Simulation summary

Within r²SCAN+SOC, tetragonal O5Sr3Ti (space group I4/mcm, no. 140) is found to have a spin-orbit-induced spin splitting in the valence band of 0.00 meV, a valence-band spin-splitting coefficient α of 0.00 eV Å, a conduction band spin-splitting energy of 0.00 meV and a linear spin-splitting coefficient of the conduction band of 0.00 eV Å.
Within r2SCAN, cubic C31Hf32 (space group Pm-3m, no. 221) (non-spin-polarized) is found to have a V/N of 12.7 Å³ per atom.
orthorhombic In2MoO8Sb (space group Cmmm, no. 65) was studied in r²SCAN+U, where its gravimetric heat capacity at constant volume (298 K) equals 0.390 J/(g K).
Within N12, trigonal AsB3PSb (space group P3m1, no. 156) is found to have a lowest Γ-point phonon frequency excluding acoustic modes (imaginary reported as negative) of 104.8 cm-1, an ε∞ (isotropic average) of 10.26 and an orientationally averaged refractive index in the long-wavelength limit of 3.203.
An Al substitutional on Mg in orthorhombic CdMg2S3 (space group Fdd2, no. 43) (8a site at (0, 0, 0)) was studied in HSE06, where its ε(+/0) − Ev equals 3.50 eV and its Ec − ε(+/0) equals 0.07 eV.
rhombohedral PtS4Se3Y8 (space group R-3m, no. 166) was studied in r2SCAN, where its electron occupation of the 4d subshell per yttrium atom equals 2.2, its electron occupation of the 5d subshell per platinum atom equals 8.9, its platinum 5d band centre (filled states only, Fermi level at zero) equals -3.74 eV, its electron occupation of the 4p subshell per selenium atom equals 4.6, its selenium 4p band centre (filled states only, Fermi level at zero) equals -4.91 eV and its electron occupation of the 3p subshell per sulfur atom equals 4.7.
Within HSE06, monoclinic Cl8Li2Th (space group C2/m, no. 12) is found to have a calculated electronic band gap of 3.99 eV.
Within HSEsol, of the electrons alone, at long wavelengths, tetragonal BeHgS2 (space group I-42d, no. 122) is found to have a birefringence of 0.118 and an optical refractive index of 2.520.
Experiment gives Bi2O3 (P-421c) a volume of 16.88 Å³/atom (diffraction). Within r2SCAN, trigonal Bi2O3 (space group P31, no. 144) is found to have a V/N of 17.4 Å³ per atom.
Within r2SCAN, monoclinic H2K2SSe (space group Pm, no. 6) is found to have a lowest Γ-point phonon frequency excluding acoustic modes (imaginary reported as negative) of 46.59 cm-1, an ε∞ (isotropic average) of 2.832 and an orientationally averaged refractive index in the long-wavelength limit of 1.683.
BiAsTeSe2 (space group R3m) was studied in r²SCAN+rVV10 and r²SCAN, where its average electronic contribution to the dielectric constant equals 23.29.
Within HSE06, SrNbV2O8 (space group P-3m1) is found to have a calculated energy gap for one spin direction of 4.50 eV.
A sheet of YClBr2 (space group C2/m) (3 layers) was studied in r²SCAN+D3(BJ), where its energy of cleavage equals 0.15 J m-2.
Measurements on Cu3NbS4 (P-43m) find a = 5.5 Å (X-ray diffraction). sulvanite-type Cu3NbS4 was studied in PBE0, where its length of lattice vector a equals 5.561 Å.
TiNbN (space group P4/nmm) was studied in HSEsol, where its mean density of states in a window of roughly ±0.4 eV centred on EF equals 0.355 states/eV per atom.
monoclinic Ce2N2PuTe2 (space group C2/m, no. 12) was studied in r2SCAN, where its saturation magnetization equals 0.41 T and its Fermi-level spin polarization equals 100 %.